Calculated properties

Al₄Ga₃Ba (No. 123) was studied in r²SCAN, where its formation energy relative to the convex hull equals 32 meV per atom, its crystal binding energy relative to isolated atoms equals 3.38 eV per atom, its density of states at the Fermi level equals 0.18 per eV per atom, its γ_band equals 3.36 mJ/(mol K²) and its ρ equals 4.49 g/cm³. Cu₂AgCo₃ (No. 156) was studied in PBEsol+DMFT, where its electronic specific-heat coefficient γ equals 95.40 mJ/(mol K²). MnLi₂F₅ (No. 15) was studied in r²SCAN+U, where its CV,m at 50 K equals 23.2 J/(mol K), its CV,m at 100 K equals 70.4 J/(mol K), its CV,m at 200 K equals 134.4 J/(mol K), its CV,m at 298 K equals 163.2 J/(mol K), its CV,m at 600 K equals 188.8 J/(mol K) and its CV,m at 1000 K equals 195.2 J/(mol K). In the lab, BaMoO4 (I41/a) shows a linear thermal expansion coefficient of 8.53 10⁻⁶/K (powder, 298 to 1273 K, high-temperature X-ray diffraction), a heat capacity of 118.4 J/(mol K) (298.15 K, low-temperature calorimetry) and a standard entropy of 152.6 J/(mol K) (298.15 K, authors' earlier low-temperature heat capacity). tetragonal barium molybdate(VI) (BaMoO4) was studied in r²SCAN, where its isotropically averaged linear thermal expansion coefficient (TEC) at room temperature equals 11.96 ppm/°C, its Grüneisen coefficient at a temperature of 300 K equals 1.185, its constant-pressure heat capacity at room temperature equals 117.42 J/(mol K) and its standard entropy at 298.15 K equals 149.16 J/(mol K). hexagonal Li3P (P63/mmc) was studied in r²SCAN, where its CV,m at 50 K equals 8.0 J/(mol K), its CV,m at 100 K equals 32.4 J/(mol K), its CV,m at 200 K equals 67.2 J/(mol K), its CV,m at 298 K equals 82.4 J/(mol K), its CV,m at 600 K equals 94.8 J/(mol K) and its CV,m at 1000 K equals 98.0 J/(mol K). Ni₅CaAs₂ (No. 71) was studied in r²SCAN, where its formation energy relative to the convex hull equals 69 meV per atom, its crystal binding energy relative to isolated atoms equals 4.30 eV per atom, its density of states at the Fermi level equals 0.65 per eV per atom, its γ_band equals 12.24 mJ/(mol K²) and its ρ equals 7.21 g/cm³. Au₂Pd₅Ni (No. 55) was studied in r²SCAN, where its formation energy relative to the convex hull equals 24 meV per atom, its crystal binding energy relative to isolated atoms equals 4.04 eV per atom, its density of states at the Fermi level equals 0.63 per eV per atom, its γ_band equals 11.84 mJ/(mol K²), its ρ equals 13.47 g/cm³ and its formation energy per atom including spin-orbit coupling equals -0.051 eV per atom. Within r²SCAN, NiCu₂S₃ (No. 44) is found to have a formation energy relative to the convex hull of 22 meV per atom, a crystal binding energy relative to isolated atoms of 3.89 eV per atom, a density of states at the Fermi level of 0.69 per eV per atom, a γ_band of 9.78 mJ/(mol K²) and a ρ of 4.61 g/cm³. BeLuRbF₆ (No. 11) was studied in r²SCAN, where its CV,m at 50 K equals 43.2 J/(mol K), its CV,m at 100 K equals 95.4 J/(mol K), its CV,m at 200 K equals 154.8 J/(mol K), its CV,m at 298 K equals 181.8 J/(mol K), its CV,m at 600 K equals 210.6 J/(mol K) and its CV,m at 1000 K equals 218.7 J/(mol K). Zr₄MnTe₈ (No. 12) was studied in r²SCAN+rVV10, where its formation energy relative to the convex hull equals 0.0 meV per atom, its crystal binding energy relative to isolated atoms equals 4.66 eV per atom, its density of states at the Fermi level equals 0.34 per eV per atom, its γ_band equals 10.5 mJ/(mol K²), its ρ equals 6.45 g/cm³ and its formation energy per atom including spin-orbit coupling equals -1.001 eV per atom. InNi₂Er₂ (No. 127) was studied in r²SCAN, where its formation energy relative to the convex hull equals 29 meV per atom, its density of states at the Fermi level equals 0.56 per eV per atom, its γ_band equals 6.60 mJ/(mol K²) and its ρ equals 9.87 g/cm³. AgPt₂Y₄ (No. 166) was studied in r²SCAN, where its formation energy relative to the convex hull equals 55 meV per atom, its crystal binding energy relative to isolated atoms equals 5.25 eV per atom, its density of states at the Fermi level equals 0.66 per eV per atom, its γ_band equals 10.85 mJ/(mol K²), its ρ equals 8.35 g/cm³ and its formation energy per atom including spin-orbit coupling equals -0.856 eV per atom. Ca₃BO₃P (No. 194) was studied in r²SCAN, where its CV,m at 50 K equals 23.2 J/(mol K), its CV,m at 100 K equals 76.0 J/(mol K), its CV,m at 200 K equals 128.0 J/(mol K), its CV,m at 298 K equals 151.2 J/(mol K), its CV,m at 600 K equals 179.2 J/(mol K) and its CV,m at 1000 K equals 191.2 J/(mol K). Zn₃AuLa₂ (No. 69) was studied in r²SCAN, where its formation energy relative to the convex hull equals 16 meV per atom, its crystal binding energy relative to isolated atoms equals 3.16 eV per atom, its density of states at the Fermi level equals 0.76 per eV per atom, its γ_band equals 10.68 mJ/(mol K²), its ρ equals 8.08 g/cm³ and its formation energy per atom including spin-orbit coupling equals -0.559 eV per atom. Within r²SCAN, Au8Al3 with Zn on 16 of 32 Au sites (remark: it fails the test of stability) is found to have a relative formation volume ΔVf/V_elements of 4.59 %, a formation enthalpy ΔHf of -0.2257 eV/atom and an E(compound) − E(competing phases) of 0.0912 eV/atom. Within PET-OMAD-S (machine-learned potential), InIr₂Mg (No. 225) is found to have a lowest optical phonon frequency at Γ (imaginary shown as negative) of 124.9 1/cm, an isotropically averaged linear thermal expansion coefficient (TEC) at room temperature of 9.890 ppm/°C, a Grüneisen coefficient at a temperature of 300 K of 2.088, a constant-pressure heat capacity at room temperature of 95.08 J/(mol K) and a standard entropy at 298.15 K of 137.60 J/(mol K).